Calculated properties

compound & space group & system & functional & remark & result & experiment \\
\hline
CaMg$_{2}$Sb$_{2}$ & #164 & under biaxial strain of -1.5% in the (0001) plane & GW (G0W0 from PBEsol) & - & calculated E$_{g}$^dir 2.346 eV & - \\
Sb$_{4}$O$_{5}$ & #119 & - & r²SCAN with independent particles and HSE06's gap & - & high-frequency dielectric constant ε$_{∞}$ in the independent-particle approximation 4.59; Abbe no. 11.0; difference in optical absorption threshold between polarizations 0.15 eV; maximum theoretical power conversion efficiency (PCE) of a solar absorber layer 500 nm thick 3.0 %; optical absorption coefficient α at 589 nm 0.00 per μm & - \\
CoPt$_{4}$CuAl$_{2}$ & #123 & - & r2SCAN & - & net magnetization 0.00 μB per atom & - \\
KTiS$_{2}$ & #194 & - & r2SCAN & the magnetic order is undecided & largest atom-resolved magnetic moment 0.78 Bohr magnetons; saturation magnetization 0.00 T; absolute spin polarisation at the Fermi level 0.0 %; energetic preference for ferromagnetism over the lowest-lying alternative ordering -1 meV per magnetic atom & - \\
Ba$_{2}$CrOsO$_{6}$ & #225 & transition: Curie & r²SCAN linear response, mean field & - & mean-field Curie temperature from linear-response theory 786 K & - \\
antifluorite Rb$_{2}$O & - & - & PBEsol & - & G$_{VRH}$ 9.96 GPa; E$_{VRH}$ 26.62 GPa; second-order elastic constant C$_{11}$ 62.83 GPa; second-order elastic constant C$_{12}$ 9.26 GPa; second-order elastic constant C$_{44}$ 4.38 GPa & - \\
Sr$_{2}$CoO$_{4}$ & #11 & - & r2SCAN & - & density ρ 4.38 g/cm3; E$_{hull}$ (compound itself excluded from the hull) 57 meV per atom; cohesive energy E$_{c}$ 5.07 eV per atom & - \\
tetragonal PbTiO$_{3}$ & #99 & under biaxial strain of -0.8% in the (001) plane & PBEsol & - & softest optical mode frequency at q = 0 (negative if unstable) 97.17 1/cm; direction-averaged lattice contribution to the thermal conductivity at 300 K 5.267 W m⁻¹ K⁻¹; lattice contribution to the thermal conductivity normal to the c axis at 300 K 6.193 W m⁻¹ K⁻¹; c-axis phonon thermal conductivity κ$_{ph}$ at T = 300 K 3.416 W m⁻¹ K⁻¹; isotopically pure lattice thermal conductivity κ$_{pure}$ at 300 K, averaged over x, y and z 5.278 W m⁻¹ K⁻¹ & unstrained PbTiO3 (P4mm): thermal conductivity = 2 W/(m K) (single crystal), thermal conductivity = 5.03 W/(m K) (300 K) \\
CsFe(CN)3 & R3m & - & r2SCAN & - & net magnetization 0.00 μB per atom & - \\
Mg2AgAl & I4/mmm & - & r2SCAN & - & density ρ 4.11 g/cm3; cohesive energy E$_{c}$ 2.52 eV per atom; electronic DOS g(E$_{F}$) 0.294 per eV per atom & - \\
K$_{4}$W$_{2}$O$_{6}$S$_{2}$·3H$_{2}$O & #15 & - & an optimally tuned hybrid with spin-orbit coupling & - & calculated VBM–CBM gap 6.85 eV & - \\
Sc2SI2 & R-3m & - & r²SCAN+rVV10 & - & average volume per atom 26.1 Å³/atom & - \\
ZrNiB2 & Pnma & - & r2SCAN & - & average volume per atom 10.4 Å³/atom & - \\
rutile GeO2 & P42/mnm & +0.5% biaxial strain in the (001) plane & PBEsol & - & average volume per atom 9.5 Å³/atom & unstrained GeO2 (P42/mnm): volume = 9.21 Å³/atom (diffraction) \\
Ca$_{2}$ZnN$_{2}$ & #139 & under uniaxial strain of +2.4% in the [110] direction & PBE & doubtful & static relative permittivity 17.5 & - \\
Cs$_{2}$KCuO$_{2}$ & #136 & - & r2SCAN & - & E$_{f}$ -1.12 eV per atom & - \\
LiAgSn$_{2}$Te$_{3}$ & #160 & - & DD-r²SCANH with spin-orbit coupling & - & calculated VBM–CBM gap 0.67 eV & - \\
Li2NaAs & Fm-3m & - & LDA & - & static relative permittivity 15.1 & - \\
GeSi$_{3}$ & #156 & under uniaxial strain of -1.5% in the [0001] direction & PET-OMAD-S (machine-learned potential) & - & average volume per atom 20.4 Å³/atom & - \\
Ta$_{4}$AsP$_{3}$ & #5 & - & PBEsol & - & bulk elastic modulus 213 GPa & - \\
cubic InP & #216 & - & PBE0 & - & calculated E$_{g}$^dir 1.813 eV & band gap = 1.34 eV (zinc blende, 300 K) \\
K$_{2}$ScCrF$_{6}$ & #225 & - & r²SCAN+U & the magnetic order is undecided & largest atom-resolved magnetic moment 3.97 Bohr magnetons; saturation magnetization 0.37 T; absolute spin polarisation at the Fermi level 100 %; energetic preference for ferromagnetism over the lowest-lying alternative ordering 0.0 meV per magnetic atom & - \\
Ti$_{6}$ZnSn & #187 & (11-20) in-plane biaxial strain of +1%, no out-of-plane cell relaxation & HSE06 & - & calculated VBM–CBM gap 0.00 eV & - \\
Ba$_{2}$SeS & #123 & - & PBEsol & - & G$_{VRH}$ 24.33 GPa; E$_{VRH}$ 61.46 GPa; maximum zone-centre phonon frequency ω$_{max}$ of the modelled cell 149.2 1/cm; mixing energy relative to BaS and BaSe in the Fm-3m structure 12.37 meV per atom; Poisson's ratio from the Hill-averaged bulk and shear moduli 0.263; polycrystalline longitudinal sound velocity 3.986 km/s & - \\
CdZnTe2 & R3m & - & Stillinger-Weber (force field) & - & average volume per atom 31.0 Å³/atom & - \\
RuWMo$_{2}$ & #225 & - & PET-OMAD-S (machine-learned potential) & - & softest optical mode frequency at q = 0 (negative if unstable) 66.53 1/cm & - \\
CaHSI & Ima2 & - & G0W0 with spin-orbit coupling & - & calculated VBM–CBM gap 5.99 eV & - \\
GdBO$_{3}$ & #62 & - & r2SCAN & - & E$_{f}$ -3.27 eV per atom & - \\
La$_{3}$InAl$_{2}$H$_{18}$ & #147 & - & r²SCANh & - & net magnetization 0.00 μB per atom & - \\
TiNi$_{2}$Si$_{2}$ & #139 & - & r2SCAN & - & largest atom-resolved magnetic moment 0.12 Bohr magnetons; saturation magnetization 0.07 T; absolute spin polarisation at the Fermi level 15 %; energetic preference for ferromagnetism over the lowest-lying alternative ordering 0.8 meV per magnetic atom & - \\
BaHgO$_{2}$ & #166 & under biaxial strain of -1.5% in the (0001) plane & r2SCAN & - & average volume per atom 23.4 Å³/atom & unstrained BaHgO2 (P6322): volume = 20.59 Å³/atom (diffraction) \\
MgZr$_{2}$I$_{4}$Cl$_{2}$ & #164 & - & r²SCAN+rVV10 & - & density ρ 5.16 g/cm3; E$_{hull}$ (compound itself excluded from the hull) 24 meV per atom; cohesive energy E$_{c}$ 3.89 eV per atom & - \\